Simulation summary

HSE06 hybrid DFT run on mercury thioindate thiospinel finished: theoretical Eg (direct) = 1.78 eV; vs observed: smallest direct gap 1.75 eV (optical reflection)
r2SCAN with spin–orbit coupling run on Ba2Ca2Sb2O in I4/mmm (remark: The undoped crystal's own electrons and holes change the coefficient by 10 μV/K or more up to 10¹⁸ per cm³ at 600 K and up to 10¹⁹ at 900 K, and the second set's often at heavier doping and lower temperature too. Those values hang on the gap, and on giving electrons and holes the same relaxation time. r2SCAN usually makes a gap too narrow. HSE06 gives these bands a gap of 0.72 eV) finished: Seebeck coefficient along a at zero doping and T = 300 K = -35 uV/K, Seebeck coefficient along a at zero doping and T = 600 K = -28 uV/K, Seebeck coefficient along a at zero doping and T = 900 K = -36 uV/K, intrinsic c-axis thermopower at 300 K = -385 uV/K, intrinsic c-axis thermopower at 600 K = -305 uV/K, intrinsic c-axis thermopower at 900 K = -242 uV/K
vdW-DF2 run on In2AlGaSe4 in C2 (remark: doubtful: this method may have relaxed the cell to another structure than the given one) finished: enthalpy of formation = -0.67 eV atom⁻¹
r2SCAN+rVV10 run on tetragonal Sr2ZnN2(001) on top of antiperovskite Sr3BiN(100) finished: ideal work of separation (W_sep) = 0.82 J/m^2, closest atomic contact across the interface = 2.48 Å, interface dipole = -0.60 eV
r2SCAN+rVV10 run on WMo2Te6 in P3m1 finished: theoretical direct band gap with SOC = 0.73 eV
r2SCAN meta-GGA run on C21H21OP in R3 finished: bandgap (r2SCAN, SOC not included) = 4.25 eV
HSE06 hybrid DFT run on AuCu in P-6m2 (remark: doubtful: it includes the strain energy of another functional's geometry) finished: enthalpy of formation = -0.01 eV atom⁻¹; vs observed: AuCu (phase not stated): formation enthalpy -4.46 kcal/mol (298.15 K)
r2SCAN meta-GGA run on ZnLi3 in Pm-3m (remark: without LO-TO splitting) finished: highest-frequency Γ mode without LO–TO splitting = 409 1/cm